## Cs3Na2I5 (Immm)
r2SCAN shifted to the HSE06 gap + spin-orbit coupling results
na(589 nm): 1.84
n (E ∥ b, λ = 589 nm): 1.85
index of refraction for c-polarized light (589 nm): 1.85

## CoNi4Cu (P4/mmm)
DFT-r2SCAN results
volume scaling exponent of the magnetic moment: 0.81
bulk modulus under hydrostatic loading: 210 GPa

## InGaZnO4 (P2/m), N on O's site next to interstitial F, an ordered alloy
DFT-r2SCAN results
remark: N_O–F_i can rearrange into a lower defect; F_i can rearrange into a lower defect
binding energy Eb (N_O⁰ + F_i¹⁻ ⇌ (N_O-F_i)¹⁻, positive means attraction): -0.05 eV
binding energy Eb (N_O¹⁻ + F_i¹⁻ ⇌ (N_O-F_i)²⁻, positive means attraction): -0.42 eV

## Hf2NbSb (P4/mmm)
DFT-r2SCAN results
DOS at the Fermi level (SOC included): 0.59 per eV per atom

## Ba3Zr2S6 (R-3c)
r2SCAN+rVV10 results
Ba 5p orbital occupancy per atom: 6.0
barium 5p band centre (filled states only, Fermi level at zero): -14.25 eV
Zr 4d orbital occupancy per atom: 2.9
S 3p orbital occupancy per atom: 5.0
sulfur 3p band centre (filled states only, Fermi level at zero): -4.25 eV

## MgNbPt2 (P4/mmm), neutral Nb vacancy, 32-atom cell, from the pure elements
DFT-PBEsol results
remark: doubtful
formation energy E_f: 2.91 eV

## alpha-tungsten diphosphide, +5.4% shear strain between [100] and [010]
DFT-HSE06 results
calculated band-gap energy: 0.00 eV
expt.: unstrained WP2 (Cmc21): band gap 0 eV (a metal, no gap)

## Sc2HfP3 (C2/m), (010) surface, ending in Sc2P2 over ScHfP2 and, on the other side, ending in ScHfP2 over ScHfP2
DFT-r2SCAN results
average surface energy of the two slab faces: 1.71 J/m2
tensile surface stress averaged over both faces and all in-plane directions: 1.3 N/m

## rock-salt CaS (Fm-3m), Mg on Ca's site, in the growth that favours it most
r2SCAN with HSE06 band edges results
formation energy at the VBM for charge state +2: 0.82 eV
formation energy at the VBM for charge state 0: 0.34 eV

## sodium indate (I-42d)
DFT-r2SCAN results
relative permittivity εr (electronic contribution, averaged over directions): 3.444
zero-frequency electronic refractive index (directional average): 1.856

## MgRh6B5 (C2/m)
DFT-r2SCAN results
mean Bader charge on magnesium atoms: 1.64 e
mean Bader charge on rhodium atoms: -0.32 e
mean Bader charge on boron atoms: 0.06 e

## InVO4 (Cmcm), +3% biaxial strain in the (001) plane
DFT-PBEsol results
harmonic mean of the directional hole effective masses: 1.973 m_0
strain energy Es: 13.09 meV/atom
mean in-plane stress (negative in compression): 5.112 GPa

## NaCHN4·H2O (Pmma)
r2SCAN+rVV10 results
electron band mass: 2.50 m_0

## Sr2MgZn (P4/mmm), +1.12% shear strain between [100] and [001]
DFT-PBEsol results
minimum optical phonon frequency ω_min at the Γ point (imaginary modes negative): 79.74 cm⁻¹

## Ca4AsTe2Cl (I4/mmm)
DFT-r2SCAN results
remark: without LO-TO splitting
highest optical phonon frequency at Γ: 214 cm⁻¹

## tetragonal SrSnO3 (I4/mcm), Sr on Sn's site
DFT-HSE06 results
remark: further charges may be stable
trap level Et − Ev (0/1-): 0.74 eV
trap depth Ec − Et (0/1-): 2.74 eV
trap level Et − Ev (1-/2-): 1.09 eV
trap depth Ec − Et (1-/2-): 2.39 eV

## Ca2LaAu2, slab cut parallel to the (101) plane, about 8 Å thick (on the ordered crystal's own axes), with Ba for the outermost Ca
HSE12s results
remark: doubtful: this k-mesh is coarse for a metal
workfunction: 2.53 eV

## Zr2CoPtSi2 (C2/m)
DFT-r2SCAN results
ΔEf: -0.96 eV atom⁻¹

## Cu2SnO4 (I4_1/amd)
r2SCAN+U results
calculated minimum direct energy gap: 1.72 eV

## MnAsSe4 (C2/m)
r2SCAN+rVV10 results
magnetisation μ0M: 0.21 T
spin polarisation at the Fermi level: -28 %

## Pa-3 PdAs2(100) on P4/nmm NdSF(001)
r2SCAN+rVV10 with HSE06 band edges results
remark: this method failed a lab check: a barrier's change between two metals on one substrate; 4f levels left out
n-type SBH: 0.01 eV
p-type SBH: 2.04 eV

## orthorhombic Sr2Ta2O7 (010)/cubic Ge (110) stack, fit 2
r2SCAN+rVV10 with HSE06 band edges results
VBO (Sr2Ta2O7 relative to Ge): -4.23 eV
CBO (Sr2Ta2O7 relative to Ge): -0.543 eV

## chlorine interstitial at the interface between CoSi2(001) and Si0.5Ge0.5(001), 1.62×10¹⁴ per cm²
DFT-HSE06 results
remark: the contact is strongly strained; a lone dopant may differ; an idealized interface; the same calculation in r2SCAN failed its lab check
energy change on moving from the main interface site to an interstitial site in the interior of Si0.5Ge0.5: 1.20 eV
relative energy of the interface interstitial (main interface site as zero): 0.00 eV
energy change on moving from the main interface site to an interstitial site in the interior of CoSi2: 1.90 eV

## Na3La3ZrTe8 (R-3m)
r2SCAN+rVV10 results
La 5d orbital occupancy per atom: 1.8
La 4f orbital occupancy per atom: 0.2
occupied La 4f band centre relative to the VBM: -0.88 eV
Zr 4d orbital occupancy per atom: 2.6
Te 5s orbital occupancy per atom: 1.8
occupied Te 5s band centre relative to the VBM: -9.96 eV

## 1T-TiS2 (P-3m1)
r2SCAN+rVV10 and r2SCAN results
mean optical dielectric constant: 16.10
expt.: electronic permittivity 13.7 (in the basal plane, infrared reflectivity)

## Zr2PtSi (Amm2)
DFT-r2SCAN results
ΔEf: -1.02 eV atom⁻¹

## SrInSn (P-6m2)
DFT-r2SCAN results
Sr 4d partial density of states at the Fermi level per eV per Sr atom: 0.46
In 5s partial density of states at the Fermi level per eV per In atom: 0.086
In 5p partial density of states at the Fermi level per eV per In atom: 0.28
Sn 5s partial density of states at the Fermi level per eV per Sn atom: 0.070
Sn 5p partial density of states at the Fermi level per eV per Sn atom: 0.22

## Cs3LiGe4 (Pnma)
DFT-HSE06 results
calculated band-gap energy: 1.63 eV

## Sc2MnSnC (P4/mmm)
DFT-r2SCAN results
ωp: 1.75 eV
root-mean-square Fermi velocity: 3.38 ×10⁵ m/s
ρλ: 60.1 ×10⁻¹⁶ Ω m²
ωp,min: 1.63 eV
Drude plasma energy (maximum over directions): 1.95 eV
ρλ product along the best axis: 49.7 ×10⁻¹⁶ Ω m²

## La2CdCu (P4/mmm)
DFT (LDA) results
minimum optical phonon frequency ω_min at the Γ point (imaginary modes negative): 73.43 cm⁻¹

## HgPdSe2 (C2/m)
r2SCAN+rVV10 results
calculated SOC-corrected minimum direct gap: 1.14 eV

## CaInSeS (R3m)
DFT-HSE06 results
average DOS within approximately ±0.2 eV of the Fermi level: 0.568 states/eV per atom
average band velocity magnitude at EF: 3.285 10⁵ m/s